Polonium's first ionization potential is 8.42 eV. The element ruthenium has a first ionization potential of 7.36 eV. In the gas phase, cobalt has a first ionization potential of 7.88 eV as a free atom. The first ionization potential of rubidium is 4.18 eV. Tables give the first ionization potential of tellurium as 9.01 eV. The first ionization potential of the neptunium atom is 6.27 eV.